quaternary Heusler CoFeCrGe by PBEsol+DMFT -> max. long-lived d moment (PM state) 2.240 μ_B, instantaneous d-shell moment (maximum over sites) 2.806 μ_B
PbCo3P4O14 (P21/c) by r²SCAN+U -> net magnetic moment μ 0.00 Bohr magnetons per atom
F-43m CuI(100) on Pm-3m PbTiO3(100) by r²SCAN+rVV10 -> work of separation 0.487 J/m², shortest interatomic distance across the interface 1.90 Å, interface dipole potential step ΔV 1.89 eV
Pd3TiZr2 (Cmmm) by r2SCAN -> volume 17.7 Å3/atom
Ga4N3As (P3m1), +3% biaxial strain in the (10-10) plane, other dimensions held by r2SCAN (remark: doubtful) -> energy difference ΔE with respect to the unstrained lattice 22.87 meV per atom
GaCuPd2 (P4/mmm) by PBEsol -> DOS within ~0.2 eV of EF 0.184 states/eV per atom, mean Fermi speed 6.254 10⁵ m/s
In6Sr2BaO12 (P-6), at 600 K by r2SCAN -> median mean free path of heat-carrying phonons 13 nm, median vg of heat-carrying phonons 2.8 km s⁻¹, median relaxation time τ of the heat carriers 3.9 ps
Sr3PaPu2N6 (C2/m) by r2SCAN -> total DOS at the Fermi energy calculated with SOC 0.46 per eV per atom
GeSiO4 (Fdd2), +1.5% uniaxial strain along [001] by SevenNet-l3i5+D3(BJ) (machine-learned potential) -> energy difference ΔE with respect to the unstrained lattice 0.673 meV per atom, σ_uniaxial (tensile > 0) 0.977 GPa
Al6Rh (Cmcm) by r2SCAN -> resistivity–mean free path product along the worst axis 17.5 ×10⁻¹⁶ Ω m²
Ni4GdB (P6/mmm) by r2SCAN -> resistivity–mean free path product along the worst axis 27.0 ×10⁻¹⁶ Ω m², current spin polarisation P 1 %
ZnPt5Pd4 (P4/mmm) by r2SCAN -> average Bader volume of Pd 14.0 Å^3, average Bader volume of Pt 16.6 Å^3, average Bader volume of Zn 9.8 Å^3
ZrGeO4 (Cmmm) by rigid-ion Morse (force field) -> volume 11.1 Å3/atom [experiment: ZrGeO4 (I41/a): volume 10.41 Å³/atom (diffraction)]
PbB4O7 (Pmn21) by PBEsol -> ΔEf -2.33 eV atom⁻¹ [experiment: formation enthalpy -2858 kJ/mol (298 K)]
BaPd8As4 (I4/m) by r2SCAN -> spectral bandwidth of optical hyperbolicity 0.00 eV, C* 14, lightness in CIE L*a*b* colour space 78, CIELAB a* -1, CIE 1976 colour parameter b* 14, smallest principal plasma frequency ħω_p 3.29 eV
Mn4Nb2Si5 (Ibam) by r2SCAN -> largest sphere-integrated spin magnetic moment 2.62 μ_B, stabilization energy of the best altermagnetic state over the best competing magnetic state -122 meV per magnetic atom
Sn0.939Si0.061Se2 (P-3m1), random alloy by r²SCAN+rVV10 -> mean nearest-neighbour Sn–Se distance 2.71 Å, mean nearest-neighbour Si–Se distance 2.52 Å
Ti3W (Fm-3m) by r2SCAN (remark: metallic, and in good metals electrons carry most of the heat) -> B/G 10.8, longitudinal wave velocity 4.57 km s⁻¹, transverse sound velocity 1.31 km s⁻¹, mean acoustic wave velocity 1.49 km s⁻¹, Debye temperature 175 K, κ_min 0.62 W/m-K
MgScPdNi (F-43m), neutral Sc-on-Mg antisite, 32-atom cell by GAM -> DOS within ~0.4 eV of EF 0.694 states/eV per atom
Mn15CrO32 (C2/m) by r²SCAN+U -> mean atoms-in-molecules (AIM) charge on Mn 1.99 e, mean atoms-in-molecules (AIM) charge on Cr 2.06 e, mean atoms-in-molecules (AIM) charge on O -1.00 e
Sn4TeSe2S (P2/m) by r²SCAN with spin–orbit coupling (remark: The undoped crystal's own electrons and holes change the coefficient by 10 μV/K or more up to 10¹⁹ per cm³ at 300 K, up to 10²⁰ at 600 K and up to 10²⁰ at 900 K, and the second set's often at heavier doping and lower temperature too. Those values, of which some even have their sign reversed, hang on the overlap, and on giving electrons and holes the same relaxation time. r2SCAN can close a real gap. HSE06 gives these bands no gap) -> undoped electrical conductivity over relaxation time at room temperature 12 ×10¹⁸ per Ω m s, undoped electrical conductivity over relaxation time at 600 K 15 ×10¹⁸ per Ω m s, undoped electrical conductivity over relaxation time at 900 K 20 ×10¹⁸ per Ω m s
NbTe2 bilayer by r²SCAN+rVV10 -> normal traction–separation stiffness 75.6 GPa/nm, tangential stiffness 29.8 GPa/nm, spacing between the closest atomic planes of the two layers 2.69 Å
InNi4Tm (F-43m) by r2SCAN -> modulus of rigidity (G) 63.3 GPa, E-modulus 167 GPa, Poisson's coefficient ν 0.32, volumetric mass density 10.3 g cm⁻³, incompressibility K 154 GPa, universal anisotropy factor AU 0.19
SrSiN2 (Cmce) by HSE06 -> calculated min. direct gap 3.94 eV, calculated fundamental gap including spin–orbit effects 3.81 eV [experiment: SrSiN2 (P21/c): band gap 4.2 eV (powder, diffuse reflectance), optical gap 4.2 eV (roughly, at an unstated temperature)]